Computed values

r²SCAN run on La3Ni7Ge4 in C2/m finished: unscreened Drude plasma energy = 2.77 eV, lowest unscreened intraband plasma energy over electric-field directions = 2.14 eV, lowest plasmon frequency = 14.36 eV, plasmonic quality factor −ε1/ε2 at 633 nm = 0.12, fraction of incident sunlight absorbed by an opaque specimen = 43 %, daylight transmission at 10 nm thickness = 26 %
r²SCAN run on CsTaB2O6 in Pmn2_1 finished: maximum polar-mode LO frequency ωLO = 1533 cm-1
r²SCAN run on SrNi2P2 in I4/mmm finished: atomic volume = 17 Å³ per atom
r²SCAN run on NbPt(101) in Pmma, Nb-terminated, with Pt beneath finished: azimuthally averaged tensile surface stress = 0.8 N/m
r²SCAN run on Pt3In8Ga in Pm-3m (remark: metallic, and in good metals electrons carry most of the heat) finished: ratio of bulk modulus to shear modulus = 2.79, compressional wave velocity = 3.67 km s⁻¹, shear wave velocity = 1.81 km s⁻¹, mean sound speed = 2.03 km s⁻¹, Debye characteristic temperature = 215 K, minimum lattice thermal conductivity = 0.51 W m⁻¹ K⁻¹
anisotropic Eliashberg theory in PBEsol run on C14 ScRu2 finished: superconducting critical temperature Tc (anisotropic Migdal–Eliashberg) = 7.6 K [observed: superconducting temperature = 1.67 K (C14)]
r²SCAN run on MnPt2Sn4 in R-3m finished: average Bader charge of Mn = 0.69 e, average Bader charge of Pt = -1.35 e, average Bader charge of Sn = 0.50 e
r²SCAN run on Cu13Al3 in Amm2 finished: unscreened Drude plasma energy = 7.14 eV, lowest unscreened intraband plasma energy over electric-field directions = 6.87 eV, plasmonic quality factor −ε1/ε2 at 633 nm = 2.8, fraction of incident sunlight absorbed by an opaque specimen = 20 %, daylight transmission at 10 nm thickness = 46 %, absorptive part ε2 of the interband dielectric function averaged from 800 to 2500 nm = 24
HSE run on BN in Fmm2 finished: computed E_gap = 4.7 eV [observed: BN (phase not stated): band gap = 6.4 eV (300 K, indirect)]
LAK run on MoIr3Pt4 in I4/mmm, in the MoCo3Pt4 lattice finished: computed E_gap = 0.0 eV
r2SCAN+U+rVV10 shifted to the HSE06 gap run on TlMoCl5 in P-1 finished: refractive index at 589 nm nearly normal to the ab plane = 2.10, refractive index n at 7° from [100] (λ = 589 nm) = 2.40, principal refractive index at 589 nm approximately along b* = 2.46
r²SCAN run on BaCuTiS3 in Cmcm finished: stiffness matrix element C44 = 28.4 GPa, stiffness matrix element C55 = 42.6 GPa, stiffness matrix element C66 = 50.3 GPa
r²SCAN run on SrGeN2 in C2/c finished: band gap pressure coefficient = 13.1 meV/GPa, computed change in band gap per unit volumetric strain = -1.62 eV, computed derivative of the smallest direct gap with respect to ln V = -1.93 eV, bulk modulus under hydrostatic loading = 124 GPa
r2SCAN+rVV10 run on La2Te5 in Cmcm finished: exfoliation energy per unit area = 21.9 meV/Å^2, layer exfoliation energy (ΔE_exf) = 31 meV per atom, N(EF) of the monolayer = 0.17 per eV per atom, work function of the layer = 5.20 eV, layer thickness between outermost atomic planes = 18.83 Å
HSE06 + SOC run on Sc2SiO4(CO3) in P-1, p-type transport (remark: The holes are so heavy that they may hop rather than move in bands, which the calculation assumes) finished: Seebeck coefficient (1e+18 cm⁻³ doping, 300 K) = 729 μV K⁻¹, Seebeck coefficient (1e+19 cm⁻³ doping, 300 K) = 531 μV K⁻¹, Seebeck coefficient (1e+20 cm⁻³ doping, 300 K) = 334 μV K⁻¹, Seebeck coefficient (1e+21 cm⁻³ doping, 300 K) = 147 μV K⁻¹
HSE run on tetragonal sodium tetrathioantimonate finished: computed E_gap = 3.2 eV
r²SCAN run on BaK2SnS2Se2 in C2 finished: CBM effective mass = 0.39 m₀
r2SCAN+D4 run on zinc-blende InP in F-43m finished: B0 = 70 GPa [observed: bulk modulus = 71 GPa (from measured elastic constants)]
r2SCAN shifted to the HSE06 gap + SOC run on LiH2At in Cmcm finished: photon energy hν at the 1 per micron onset of direct absorption = 4.58 eV, computed offset of the absorption onset above the band gap = 0.18 eV, photon energy hν at the 10 per micron onset of direct absorption = 4.71 eV, absorption coefficient at 589 nm from direct transitions = 0.00 per μm, maximum theoretical PV efficiency for a 0.5-micrometer-thick absorber (direct absorption only) = 0.0 %
r²SCAN run on Sr2AgZn3 in Cm finished: plasma energy ħω_p = 3.56 eV, RMS Fermi velocity = 4.22 ×10⁵ m/s, ρ0λ product = 19.1 ×10⁻¹⁶ Ω m², minimum unscreened plasma frequency = 3.18 eV, maximum plasma frequency = 4.10 eV, resistivity scaling figure of merit ρλ for the best axis = 17.5 ×10⁻¹⁶ Ω m²
LDA run on ordered Zr0.5Ti0.5S2Br1.5Cl0.5 in P1 finished: CBM effective mass = 2.97 m₀
r²SCAN run on Ni4Rh4Ga in I4/mmm finished: modulus of rigidity = 94.1 GPa, elastic modulus = 246 GPa, Poisson's ratio = 0.31, D_calc = 10.6 g/cm³, bulk modulus under hydrostatic loading = 212 GPa, universal anisotropy index A^U = 0.76
r2SCAN with HSE06 band edges run on TmMoO4F in C2/m, O vacancy defect, lattice site 8j, frac. coords. 0.21 0.31 0.16, grown under conditions where the defect forms most readily (remark: further charges may be stable) finished: defect formation energy E^f for a mid-gap Fermi level = 0.12 eV
r²SCAN run on MnTi2O6 in P2_1/c finished: modulus of rigidity = 120 GPa, elastic modulus = 307 GPa